Task: estimate the r2SCAN meta-GGA result for a (112̄0)-oriented La₃PdAg₂In₃ surface in P6̄2m (terminated by half a layer of In, with PdAg₂ beneath and, on the other side, terminated by half a layer of In, with In beneath).
Answer: mean surface energy γ 1.04 J m-2 and isotropic part of the mean tensile surface stress 0.6 N/m

Q: What does optB88-vdW give for CoPtCu in P4/nmm?
A: The D(E) averaged from about 0.2 eV below to about 0.2 eV above E_F is 0.792 states/eV per atom, the spin polarization around the Fermi energy is -48.24 % and the largest atomic spin magnetic moment is 1.754 μ_B.

Task: estimate the HSE06 hybrid DFT result for CdPaBr₆ in C2/m.
Answer: calculated minimum vertical gap between the valence and conduction bands 2.79 eV

Task: estimate the r2SCAN meta-GGA result for a (0 1 0)-oriented CuBSe₂ surface in Pna2₁.
Answer: specific surface energy 0.2 J m-2

Task: estimate the r2SCAN meta-GGA result for Ag7Au2 in P-31m.
Answer: ΔE_f 0.0 eV/atom

Q: What does r2SCAN meta-GGA give for Sc₂MnSi₂ in P4/mbm?
A: The principal EFG component V_zz at the Sc site is 0.66 ×10²¹ V/m², the quadrupole asymmetry parameter for scandium is 0.94, the modulus of the scandium nuclear quadrupole coupling e²Qq/h is 3.53 MHz, the maximum scandium nuclear quadrupole resonance (NQR) frequency is 0.684 MHz, the principal EFG component V_zz at the Mn site is 4.31 ×10²¹ V/m² and the quadrupole asymmetry parameter for manganese is 0.00.

Task: estimate the HSE06 hybrid DFT result for a (1 0 0)-oriented PbSbO₂I surface in Cmcm (film 8.6 angstroms in thickness).
Answer: E_vac − E_CBM 4.2 eV

Task: estimate the r2SCAN meta-GGA result for ScPd₆Au in P4/mmm.
Answer: g(E_F) 0.86 per eV per atom

Q: What does r2SCAN meta-GGA give for Sc6SnGe2Te3 in C2/m?
A: The mean imaginary part of the interband dielectric function from 800 to 2500 nm is 15.

Experimentally, SrAgBi (P63/mmc) has a volume of 29.10 Å³/atom (diffraction).
Task: estimate the DFT (PBEsol) result for SrAgBi in P6₃/mmc.
Answer: atomic volume 29 Å3/atom

Task: estimate the r²SCAN with HSE06 band edges result for a vacancy on the fluorine sublattice in CaZr₂F₁₀ in C2/c (Wyck. 4e, frac. coords [0, 0.32, 0.25]).
Answer: charge-state transition level (+1/0) referenced to the VBM 6.75 eV, charge-state transition level (+1/0) under the CBM 1.44 eV, charge-state transition level (0/−1) referenced to the VBM 7.94 eV and charge-state transition level (0/−1) under the CBM 0.25 eV

Task: estimate the r2SCAN meta-GGA result for K₄BaSi₃O₉ in Ama2.
Answer: mean vibrational wavenumber of the K sublattice 129 cm-1, mean vibrational wavenumber of the Ba sublattice 102 cm-1, mean vibrational wavenumber of the Si sublattice 584 cm-1 and mean vibrational wavenumber of the O sublattice 446 cm-1

Q: What does r²SCAN+U+rVV10 give for CaCo₄(TeO₃)₄Cl₂ in C2/c?
A: The avg. Bader charge (Ca) is 1.63 e, the avg. Bader charge (Co) is 1.43 e, the avg. Bader charge (Te) is 2.32 e, the avg. Bader charge (Cl) is -0.73 e and the avg. Bader charge (O) is -1.27 e.

Task: estimate the DFT (PBEsol) result for V₃TiRh₂ in P4mm.
Answer: lowest q = 0 optical phonon frequency ν_opt (minus sign if imaginary) 105.0 cm-1

Q: What does r2SCAN meta-GGA give for HoCu4Cd in F-43m?
A: The Fermi-level DOS projected onto Ho 5d orbitals (per eV per Ho atom) is 0.69, the Fermi-level DOS projected onto Cu 3d orbitals (per eV per Cu atom) is 0.11 and the Fermi-level DOS projected onto Cd 4d orbitals (per eV per Cd atom) is 0.007.

Task: estimate the r2SCAN meta-GGA result for ordered Ta₀.₅Nb₀.₅Al₃ in P4/mmm.
Answer: atomic volume 16 Å3/atom

Task: estimate the r2SCAN meta-GGA result for stannite-type Cu₂FeGeSe₄ (evaluated at temperature T = 300 K).
Answer: ω at 50% κ_ph accumulation (100 nm grains) 49 cm-1 and ω at 90% κ_ph accumulation (100 nm grains) 106 cm-1

Task: estimate the r²SCAN+rVV10 result for cubic AlAs (110) deposited on monoclinic LaTaO₄ (100).
Answer: work of separation per unit area 1.30 J m-2, shortest interatomic distance across the interface 1.84 Å and interface dipole 2.29 eV

Task: estimate the r²SCAN+rVV10 result for C4H7N8NaO3 in P-1.
Answer: m_h at 4° to [100] 3.9 mₑ and hole effective mass m_h* at 4° from [010] 24 mₑ

Task: estimate the r²SCAN shifted to the HSE06 gap result for NdPS in Pnma (remark: 4f levels left out).
Answer: calculated absorption onset energy minus bandgap 0.69 eV, threshold energy for direct absorption of 10 per micrometer 2.88 eV, direct absorption coefficient at 589 nm 6.2 per μm and theoretical maximum power conversion efficiency of a 0.5 μm thick solar cell from direct absorption 13.9 %

Q: What does r2SCAN meta-GGA give for Sc₆Mg₂C in Fm3̄m?
A: The total magnetic moment per atom is 0.1 μ_B/atom.

Task: estimate the r²SCAN+rVV10 result for Cs₂Hf₁₅Al₃Bi₆ in P3̄m1.
Answer: atomic volume 26 Å3/atom

Task: estimate the r2SCAN meta-GGA result for BaGd₂PtO₅ in P4/mbm.
Answer: Pt–O nearest-neighbor distance 2.01 Å, Gd–O nearest-neighbor distance 2.25 Å and Ba–O nearest-neighbor distance 2.95 Å

Task: estimate the HSE06 hybrid DFT result for ErZnAsO in P4/nmm (remark: 4f levels left out).
Answer: calculated band gap E_g 1.8 eV

Task: estimate the HSE06 + spin-orbit coupling result for holes in ReO3-type UO₃.
Answer: Seebeck coefficient (1e+18 cm⁻³ doping, 300 K) 512 μV/K, Seebeck coefficient (1e+19 cm⁻³ doping, 300 K) 316 μV/K, Seebeck coefficient (1e+20 cm⁻³ doping, 300 K) 138 μV/K and Seebeck coefficient (1e+21 cm⁻³ doping, 300 K) 36 μV/K

Q: What does r²SCAN+rVV10 shifted to the HSE06 gap give for Tl2NpGeS4 in P2/m?
A: The refractive index for 589 nm light polarised parallel to the b-axis is 3.41, the refractive index (589 nm, nearly ⊥ ab plane) is 3.41 and the index of refraction at 589 nm along a principal axis tilted 6° from a is 3.47.

Task: estimate the r2SCAN meta-GGA result for Cs₄RbAu₂H in C2/m.
Answer: Cs 5p PDOS per atom integrated over occupied states 6.0, occupied Cs 5p band centre relative to E_F -10.82 eV, Rb 4p PDOS per atom integrated over occupied states 6.0, occupied Rb 4p band centre relative to E_F -13.27 eV, Au 5d PDOS per atom integrated over occupied states 9.9 and occupied Au 5d band centre relative to E_F -4.12 eV

Task: estimate the r2SCAN meta-GGA result for Sr₂Ni₁₂P₇ in P6̄.
Answer: ΔE_f -0.6 eV/atom

Task: estimate the r2SCAN meta-GGA result for BaLaCuO₄ in I4mm (evaluated at temperature T = 300 K).
Answer: lattice thermal conductivity 3.3 W/m-K, κ_L (isotopically pure) 3.3 W/m-K, polycrystalline lattice thermal conductivity (100 nm grain size) 2.3 W/m-K, lattice contribution to the thermal diffusivity 1.3 mm²/s, constant-volume volumetric heat capacity ρc_v 2.53 MJ/(m³ K) and heat-capacity-weighted relative anharmonic linewidth (% of phonon frequency) 4.2

Q: What does r2SCAN meta-GGA give for Ti5FeZn4 in P4/mmm (remark: metallic, and in good metals electrons carry most of the heat)?
A: The B/G is 2.25, the longitudinal sound velocity is 5.59 km s⁻¹, the transverse elastic wave velocity v_t is 2.95 km s⁻¹, the mean sound speed is 3.30 km s⁻¹, the characteristic Debye temperature Θ is 398 K and the minimum lattice contribution to the thermal conductivity is 1.1 W/m-K.

Task: estimate the r2SCAN meta-GGA result for Mg4Pt7Ge6 in Im-3m.
Answer: bulk elastic modulus 145 GPa

Q: What does r²SCAN+rVV10 give for Ag2ICl4 in C2/m?
A: The plasma energy ħω_p is 1.22 eV, the r.m.s. Fermi speed is 1.49 ×10⁵ m/s, the product of electrical resistivity ρ and carrier mean free path λ is 55.2 ×10⁻¹⁶ Ω m², the smallest principal plasma frequency is 0.42 eV, the largest intraband plasma frequency is 1.99 eV and the ρ × λ (best axis) is 21.6 ×10⁻¹⁶ Ω m².